DFT results

According to DFT-PBEsol, 2H-InAs (remark: doubtful: two programs disagree under PBEsol) has a linear CTE α_avg (300 K) of 4.808 ×10⁻⁶ K⁻¹. In experiments on InAs (F-43m), the linear thermal expansion coefficient is 4.7 10⁻⁶/K (300 K).
According to DFT-PBEsol, Mg2Cd3Te5 (I-4m2) (remark: doubtful: two programs disagree under PBEsol) has a linear CTE α_avg (300 K) of 3.474 ×10⁻⁶ K⁻¹.